crystal & symmetry & case & theory & volume [Å³/atom] & observed \\
\hline
Sb$_{2}$S$_{2}$Se & R3m & - & r2SCAN+D3(BJ) & 25.0 & - \\
YbFCl & P4/nmm & - & WC & 17.0 & - \\
SnRhNb half-Heusler & - & +1.5% uniaxial deformation along [111] & GGA-PBEsol & 19.3 & unstrained SnRhNb (F-43m): volume 19.21 Å³/atom (diffraction) \\
W$_{2}$FeO$_{6}$ & P$\bar{1}$ & - & r2SCAN+U & 12.0 & - \\
MnCo2Sn & Fm-3m & +3% uniaxial strain along [110] & r²SCAN & 13.4 & unstrained MnCo2Sn (Fm-3m): volume 13.57 Å³/atom (diffraction) \\
In$_{2}$PdY$_{3}$ & P$\bar{3}$m1 & - & OFR2 & 24.3 & - \\
Pt$_{6}$PdRh$_{2}$ & C2/m & - & r²SCAN & 15.1 & - \\
Pt$_{14}$NiMo & P4/mmm & - & r²SCAN & 15.0 & - \\
SnCGe$_{2}$ & P$\bar{4}$m2 & - & LDA & 18.7 & - \\
Al$_{2}$Ga$_{2}$Ag$_{5}$ & C2/m & - & r²SCAN & 17.0 & - \\
BaTi2O5 & Pnma & -0.8% uniaxial strain along [010] & rigid-ion Morse (force field) & 13.8 & unstrained BaTi2O5 (C2): volume 12.70 Å³/atom (293 K, diffraction) \\
InPS$_{3}$Se & P1 & +1.5% uniaxial deformation along [001] & N12 & 26.0 & - \\